DFT results

Compound & Space group & Case & Method & Remark & Result & observed \\
\hline
Au$_{3}$Cs$_{8}$I$_{4}$ & C2/m & - & r2SCAN+rVV10 shifted to the HSE06 gap & - & zero-frequency electronic refractive index 2.18; electronic contribution to the dielectric constant 4.74; real refractive index (589 nm) 1.82; birefringence in the long-wavelength limit 0.336; birefringence value (Δn) at λ = 589 nm 0.068; optical absorption edge at 1 μm⁻¹ (direct transitions only) 0.50 eV & - \\
NiSe$_{2}$ & Pa$\bar{3}$ & - & optB86b-vdW & doubtful: it includes the strain energy of another functional's geometry & heat of formation -0.27 eV atom⁻¹ & formation enthalpy -26 kcal/mol, or -0.376 eV/atom (298 K) \\
Mg$_{4}$Sb$_{2}$O & I4/mmm & on the lattice of Mg4Bi2O & HSE06 & - & lowest ω$_{opt}$(Γ) (< 0 if imaginary) 88.08 1/cm & - \\
WS$_{2}$ & P$\bar{6}$m2 & p-type carriers & HSE06 + SOC & - & Seebeck coefficient at 300 K and a carrier concentration of 1e+18 cm⁻³ 439 μV/K; Seebeck coefficient at 300 K and a carrier concentration of 1e+19 cm⁻³ 245 μV/K; Seebeck coefficient at 300 K and a carrier concentration of 1e+20 cm⁻³ 78 μV/K; Seebeck coefficient at 300 K and a carrier concentration of 1e+21 cm⁻³ 38 μV/K & - \\
Ba2ScAg3Bi4 & P-4m2 & - & r2SCAN+rVV10 & - & Fermi-level density of states g(E$_{F}$) in the presence of SOC 0.48 per eV per atom & - \\
MnLiNaS$_{2}$ & Cm & - & r2SCAN & - & elastic Debye temperature θ$_{D}$ 374.5 K & - \\
ZnTlI$_{3}$ & P1 & - & r2SCAN+rVV10 & - & occupied I 5p band center relative to the valence band maximum -1.49 eV & - \\
SrAl2O4 & P6322 & - & MACE-MPA-0 (machine-learned potential) & - & volume per atom 14.5 Å3/atom & SrAl2O4 (P21): volume 13.71 Å³/atom (diffraction) \\
MoWZrO$_{7}$ & P1 & - & r2SCAN+rVV10 & - & calculated energy gap 0.00 eV & - \\
amorphous Zr2Al2O7 & - & Pb on Al's site & HSE06 & this method missed its lab check; a learned potential made the glass & σ of the vertical level E − E$_{V}$ over sites, q = +1 → 0 0.40 eV; σ of the vertical level E − E$_{V}$ over sites, q = 0 → +1 0.37 eV; σ of the vertical level E − E$_{V}$ over sites, q = 0 → -1 0.45 eV; σ of the vertical level E − E$_{V}$ over sites, q = -1 → 0 0.31 eV & - \\
Hf$_{2}$Si & P$\bar{6}$2m & - & r2SCAN & - & Hf-5d N(E$_{F}$) per eV per Hf atom 0.44; Si-3p N(E$_{F}$) per eV per Si atom 0.079 & - \\
Pb$_{3}$S$_{2}$Te & C2/c & - & r2SCAN & - & length of lattice vector a 7.516 Å; cell parameter along the b axis 13.22 Å; c-axis lattice parameter 7.581 Å & - \\
Al$_{3}$BN$_{4}$ & P$\bar{4}$3m & at 3 GPa & r2SCAN+D4 & - & lowest ω$_{opt}$(Γ) (< 0 if imaginary) 352.3 1/cm; direction-averaged optical dielectric constant 4.460; isotropically averaged refractive index n(λ → ∞) 2.112; double refraction (n$_{e}$ − n$_{o}$) 0.000 & - \\
rhombohedral Ni$_{3}$C(01$\bar{1}$2)/orthorhombic AlGaN$_{2}$(010) [wurtzite (10-10)] stack & - & - & r2SCAN+rVV10 & - & shortest interfacial contact distance 1.91 Å; interface dipole (ID) 0.0171 eV & - \\
RhMn$_{4}$S$_{8}$ & C2/m & - & r2SCAN & - & heat of formation -0.80 eV atom⁻¹ & - \\
C16H10O2S & P-1 & - & HSE06 & - & calculated energy gap 2.34 eV & - \\